Calculated properties

PET-OMAD-S (machine-learned potential) gives Ca₂PI (R3̄m, rhombohedral) a Hill shear modulus of 21.21 GPa, a Hill-averaged Young's modulus of 52.62 GPa, a C11 of 70.61 GPa, a C12 of 19.39 GPa, a C13 of 19.15 GPa and a C33 of 50.75 GPa.
Stillinger-Weber (force field) predicts that ZnCdHg2S2Te2 (P3m1) (1 + 1 superlattice) has a Hill shear modulus of 21.17 GPa, a Hill-averaged Young's modulus of 56.32 GPa, a C11 of 81.89 GPa, a C12 of 42.30 GPa, a C13 of 39.17 GPa and a C33 of 93.08 GPa.
PET-OMat-S (machine-learned potential) gives Pb₃C₂Ge (P3m1, trigonal) a Hill shear modulus of 18.73 GPa, a Hill-averaged Young's modulus of 50.29 GPa, a C11 of 78.12 GPa, a C12 of 31.20 GPa, a C13 of 46.30 GPa and a C33 of 77.26 GPa.
GGA-PBE gives antifluorite Mg₂Ge (4.5 GPa) a Hill shear modulus of 48.58 GPa, a Hill-averaged Young's modulus of 117.9 GPa, a C11 of 132.5 GPa, a C12 of 36.66 GPa, a C44 of 49.02 GPa and a VRH Poisson's ratio of 0.214. Measurements on Mg2Ge (Fm-3m) at ambient pressure find a shear modulus of 46.9 GPa (single crystal, isotropic average of measured single-crystal elastic constants), a C11 of 117.9 GPa, a C12 of 23 GPa (single crystal, 298 K, adiabatic) and a C44 of 46.5 GPa.